DFT results

At the r²SCAN+U+rVV10 level, triclinic HoCoFeCl7 (space group P-1) shows a ΔH_f of -1.73 eV per atom. At the r2SCAN level, Li4AlSbO6 (space group C2) shows a ΔH_f of -2.35 eV per atom. According to r²SCAN+U, triclinic BaCoRuO5 (space group P-1) has a ΔH_f of -1.75 eV per atom. According to r2SCAN, trigonal Ti3InCN (space group P-3m1) has a ΔH_f of -1.17 eV per atom. According to r²SCAN+SOC, tetragonal Pt4PdCu4 (space group I4/mmm) (remark: doubtful: it includes the strain energy of another functional's geometry) has a ΔH_f of -0.10 eV per atom. At the r²SCAN+rVV10 level, monoclinic C22H42Cl4N4Pd (space group C2/m) shows a ΔH_f of -0.22 eV per atom. At the r²SCAN+rVV10 level, Fr2PaPo3 (space group C2/m) shows a ΔH_f of -0.95 eV per atom. At the OFR2 level, cubic TiNbZn4 (space group F-43m) (remark: doubtful: it includes the strain energy of another functional's geometry) shows a ΔH_f of -0.18 eV per atom. According to LDA, triclinic ordered AgZnInSe1.5S1.5 (space group P1) (remark: doubtful: it includes the strain energy of another functional's geometry) has a ΔH_f of -0.50 eV per atom. At the r2SCAN level, tetragonal Ti3Nb2Rh2 (space group I4/mmm) shows a ΔH_f of -0.50 eV per atom. According to r²SCAN+rVV10, Li2PbTeO6 (space group R-3) has a ΔH_f of -1.51 eV per atom. At the r²SCAN+rVV10 level, CuPuCl4 (space group C2/c) shows a ΔH_f of -1.77 eV per atom. According to LDA, A15 Cr3Ir has a ΔH_f of -0.07 eV per atom. At the r2SCAN level, trigonal PbSnZn2Te4 (space group P3m1) shows a ΔH_f of -0.34 eV per atom. According to r2SCAN, Ba3LaNb2O9 (space group P-3m1) has a ΔH_f of -3.20 eV per atom. At the HSE06+D3(BJ) level, rhombohedral Ag2IrBr6 (space group R-3) shows a ΔH_f of -0.52 eV per atom. According to r2SCAN, cubic ScNi2 (space group Fd-3m) has a ΔH_f of -0.49 eV per atom. Experiment gives it a formation enthalpy of -129 kJ/mol (by direct synthesis calorimetry). According to PBEsol, tetragonal BaZrN2 (space group P4/nmm) has a ΔH_f of -1.41 eV per atom. At the BEEF-vdW, with its ensemble's spread level, monoclinic Cs2CO3 (space group P21/c) shows a ΔH_f of -1.78 eV per atom. Experimentally, Cs2CO3 (P21/c) has a formation enthalpy of -274.2 kcal/mol, or -1.982 eV/atom (298 K). At the r2SCAN level, monoclinic NaY(NH2)4 (space group Cc) shows a ΔH_f of -0.62 eV per atom. At the HSE06 level, BaCaO2 (space group P63/mmc) shows a ΔH_f of -2.70 eV per atom. According to r²SCAN+U+rVV10, monoclinic MnIn2Br6Cl2 (space group C2/m) has a ΔH_f of -1.09 eV per atom. At the r²SCAN+rVV10 level, trigonal KPbScBr6 (space group P-31c) shows a ΔH_f of -1.65 eV per atom. At the r2SCAN level, tetragonal Mg2IrBi (space group P4/mmm) shows a ΔH_f of -0.24 eV per atom. At the r2SCAN level, tetragonal YI2 (space group I4/mmm) shows a ΔH_f of -1.32 eV per atom. According to r2SCAN, orthorhombic Ca2MoO4 (space group Pbam) has a ΔH_f of -2.76 eV per atom. At the revPBE level, L21 Ni2TiGa shows a ΔH_f of -0.52 eV per atom. When it is measured, the formation enthalpy is -170 kJ/mol (by high-temperature direct reaction calorimetry). According to LDA, In3AlP2Sb2 (space group Cm) (remark: doubtful: it includes the strain energy of another functional's geometry) has a ΔH_f of -0.15 eV per atom. According to r²SCAN+rVV10, triclinic K3NpZr2Te6 (space group P-1) has a ΔH_f of -1.24 eV per atom. At the r²SCAN+rVV10 level, rhombohedral HgMo2Te4 (space group R-3m) shows a ΔH_f of -0.25 eV per atom. According to r2SCAN, orthorhombic Mo2Ru2CN (space group Imm2) has a ΔH_f of 0.10 eV per atom. At the rev-vdW-DF2 level, MgCd2ZnTe4 (space group I-4) shows a ΔH_f of -0.51 eV per atom.